{"formula": "SrMg2Sb2", "sg": "P-3m1", "case": "-2% biaxial strain in the (0001) plane", "xc": "PBEsol", "strain component in the direction normal to (0001) [%]": 1.333}
{"formula": "AgPa(BO3)2", "sg": "R-3", "xc": "r2SCANh", "theoretical energy gap [eV]": 3.61}
{"formula": "NaCl-type lithium iodide", "xc": "PBEsol", "G_Hill [GPa]": 15.14, "Hill-averaged Young's modulus [GPa]": 37.17, "second-order elastic constant C11 [GPa]": 42.85, "second-order elastic constant C12 [GPa]": 12.70, "second-order elastic constant C44 [GPa]": 15.19, "experiment": "shear modulus 10.89 GPa (rock salt, single crystal, 295 K, Hill average of single-crystal constants, ultrasonic pulse), Young's modulus 27.45 GPa (NaCl structure, polycrystal, 298 K, Voigt-Reuss-Hill average of single-crystal constants, from single-crystal elastic constants), C11 28.5 GPa (300 K), C12 14 GPa (single crystal, 298 K), C44 13.5 GPa (single crystal, 298 K)"}
{"formula": "NbFeBe4", "sg": "No. 187", "xc": "r2SCAN", "maximum local magnetic moment [Bohr magnetons]": 1.35, "magnetisation μ0M [T]": 0.00, "magnitude of the spin polarization at the Fermi level [%]": 0.0, "magnetic energy difference ΔE = E_other − EFM (lowest-energy other order) [meV per magnetic atom]": -9}
{"formula": "half-Heusler TiPtSn", "xc": "PBEsol", "ΔEf [eV atom⁻¹]": -0.86}
{"formula": "LiBeVO4", "sg": "Cmcm", "xc": "r2SCAN", "ρ_calc [g/cc]": 3.18, "energy above the lowest-energy combination of other phases [meV/atom]": 96, "E_coh [eV atom⁻¹]": 5.62}
{"formula": "MgIrAl", "sg": "No. 216", "xc": "a learned potential, Reuss's bound at 300 K, on a structure that the potential relaxed and DFT didn't", "KR (300 K, MLIP) [GPa]": 108.9}
{"formula": "CrReO4F2", "sg": "No. 1", "xc": "r2SCAN+U", "average volume per atom [Å3/atom]": 12.4}
{"formula": "ScPbSe2", "sg": "No. 123", "xc": "PBEsol", "average volume per atom [Å3/atom]": 24.3}
{"formula": "zinc-blende tin carbide", "case": "bismuth on the tin site, substitution level 1/16", "xc": "r2SCAN", "lattice parameter a [Å]": 5.082, "mean dopant–neighbour distance over the 4 closest atoms [Å]": 2.352, "volume change per atom [%]": 1.842}
{"formula": "PbHgS2", "sg": "P3m1", "xc": "optB88-vdW", "theoretical lowest direct band-gap energy E_dir [eV]": 1.107}
{"formula": "YXeBr3", "sg": "No. 214", "xc": "r2SCAN+rVV10", "ΔEf [eV atom⁻¹]": -1.74}